r2SCAN meta-GGA gives LiAc(CO3)2 in C2/c a r2SCAN gap without SOC of 5.93 eV.
r2SCAN meta-GGA gives La4Al6O15 in C2/c, monoclinic a r2SCAN gap without SOC of 5.09 eV.
r2SCAN meta-GGA gives TlTiHF6 in P1, triclinic a r2SCAN gap without SOC of 3.98 eV.
r2SCAN meta-GGA predicts that RbTlIn2Br8 in I-4, tetragonal has a r2SCAN gap without SOC of 3.35 eV.
r2SCAN meta-GGA predicts that Cs2H2Po in C2/c has a r2SCAN gap without SOC of 2.87 eV.
r2SCAN meta-GGA gives MgAl2Te2Se2 in C2 a r2SCAN gap without SOC of 2.46 eV.
r2SCAN meta-GGA gives Rb6HgS4 in P63mc, hexagonal a r2SCAN gap without SOC of 2.01 eV.
r2SCAN meta-GGA predicts that ottemannite tin sesquisulfide has a r2SCAN gap without SOC of 0.84 eV. Experimentally, it has a band gap of 1.15 eV (powder, optical measurement).
r2SCAN meta-GGA gives Rb2SeBr2Cl4 in I4/mmm, tetragonal a r2SCAN gap without SOC of 2.12 eV.
r2SCAN meta-GGA predicts that BiVO4 (bismuth vanadate) in Cmcm, orthorhombic has a r2SCAN gap without SOC of 2.36 eV.
r2SCAN meta-GGA gives La3AsO7 in Cmcm a r2SCAN gap without SOC of 3.01 eV.
r2SCAN meta-GGA gives Li3CuSe2 in Ibam, orthorhombic a r2SCAN gap without SOC of 2.30 eV.
r2SCAN meta-GGA gives AlAsO4 in Cmmm a r2SCAN gap without SOC of 2.32 eV.
r2SCAN meta-GGA predicts that ZnHfCl6 in P-31c, trigonal has a r2SCAN gap without SOC of 4.16 eV.
r2SCAN meta-GGA gives InAsSe3S in P1, triclinic a r2SCAN gap without SOC of 1.35 eV.
r2SCAN meta-GGA predicts that C18H14BrNO2S in P-1, triclinic has a r2SCAN gap without SOC of 3.22 eV.